Simulation summary

At the PBEsol ΔSCF, scaled to measurement level, CaZn(CO3)2 (space group P-4n2) shows an estimated energy of the first Ce³⁺ 4f–5d absorption band of 3.28 eV.
According to PBEsol ΔSCF, scaled to measurement, CaSiN2 (space group I-42d) has an estimated energy of the first Ce³⁺ 4f–5d absorption band of 2.58 eV.
According to r²SCAN+U ΔSCF, scaled to measurement, LiSr2Mg2ScN4 (space group P21/c) has an estimated energy of the first Ce³⁺ 4f–5d absorption band of 1.82 eV.
At the r²SCAN+U ΔSCF, scaled to measurement level, NaLi3CaGd4Mg3Si4O16F8 (space group C2) shows an estimated energy of the first Ce³⁺ 4f–5d absorption band of 2.70 eV.
At the PBEsol ΔSCF, scaled to measurement level, Gd3O(CO3)3(OH) (space group P31c) shows an estimated energy of the first Ce³⁺ 4f–5d absorption band of 3.57 eV.
At the r²SCAN+U ΔSCF, scaled to measurement level, SrSn(PO4)2 (space group C2/c) shows an estimated energy of the first Ce³⁺ 4f–5d absorption band of 4.11 eV.